Computed values

[PBE0] LuSc3O6 in Ia-3, #206: static permittivity = 15.2
[DFT (PBEsol)] monoclinic CaC2-III: static permittivity = 9.2
[DFT (PBEsol)] cubic Na3SbSe4 in I-43m, #217 (remark: doubtful): static permittivity = 14.6
[r2SCAN and r2SCAN+rVV10] WO2Cl2 in Pmc21: static permittivity = 6.5
[r2SCAN meta-GGA] Sr3GeO5 in P-43m: static permittivity = 10.5
[r2SCAN and HSE06] NaMnP in P4/nmm, #129: static permittivity = 11.5
[GAM] Ba4P2ClBr in P2/m, #10: static permittivity = 17.8
[DFT (PBEsol)] K2HOCl in P21/m, +2% uniaxial strain along [001], other dimensions held: static permittivity = 7.2
[DFT (PBEsol)] Ba2TaNbO7 in Cm, #8: static permittivity = 8.2
[PBEsol+U] KEuPdO3 in C2/m: static permittivity = 14.1
[r2SCAN meta-GGA] ZnSnP2 in P-4m2, #115: static permittivity = 12.9 [expt.: ZnSnP2 (disordered zincblende, F-43m): static permittivity = 10.8 (300 K)]
[DFT (PBEsol)] K3VO4 in I-42m, #121: static permittivity = 6.1
[DFT (PBEsol)] Ca2Zn2Sb2O in P6_3/mmc, #194 (remark: doubtful): static permittivity = 23.8
[DFT (PBEsol)] Y2AlInO6 in P2_1/c, #14: static permittivity = 19.3
[r2SCAN meta-GGA] BaSrSn2N4 in I-4, #82, -0.5% [110] uniaxial strain: static permittivity = 16.0
[r2SCAN meta-GGA] LaInO3 in P6_3/mmc, #194: static permittivity = 19.3 [expt.: LaInO3 (perovskite, Pnma): static permittivity = 39]
[r2SCAN meta-GGA] HoSF in P4/nmm, #129: static permittivity = 15.3
[r2SCAN meta-GGA] half-Heusler HfRhAs: static permittivity = 21.0
[r2SCANh] MgCdSi2P4 in I-4, #82: static permittivity = 10.5
[DFT (PBEsol)] Cu2GaAlSe3S in P1 (remark: doubtful): static permittivity = 11.5
[r2SCAN+U and HSE06] CuZnCoF6 in C2/c, #15: static permittivity = 6.5
[r2SCAN meta-GGA] beta-NaN3: static permittivity = 4.6 [expt.: static permittivity = 6.4]
[r2SCAN and r2SCAN+rVV10] Sr5SeS4 in C2/m, #12: static permittivity = 10.2
[DFT (PBEsol)] GaAlSb2 in I-42d, #122 (remark: doubtful): static permittivity = 16.6
[r2SCAN+U and HSE06] double perovskite Ca2NiWO6: static permittivity = 18.4
[r2SCAN meta-GGA] SrCu2O2 in I4_1/amd, #141, under uniaxial strain of +2% in the [001] direction, other dimensions fixed: static permittivity = 13.2
[r2SCAN meta-GGA] Ba3B2Hf3O12 in P-62m, #189: static permittivity = 19.5
[r2SCAN meta-GGA] LaTaO4 in P2/c: static permittivity = 16.7 [expt.: LaTaO4 (monoclinic P21/c): static permittivity = 21.2 (ceramic, 300 K, infrared reflectivity fit)]
[r2SCAN meta-GGA] Ga3SiCN3 in Pm, #6: static permittivity = 10.1
[r2SCAN+U and HSE06] Sr(VO)2(PO4)2 in Fdd2, #43: static permittivity = 10.7
[r2SCAN and r2SCAN+rVV10] CsTmS2 in R-3m, #166: static permittivity = 11.4
[r2SCAN meta-GGA] CsRb3H4Se4 in P1, #1: static permittivity = 5.9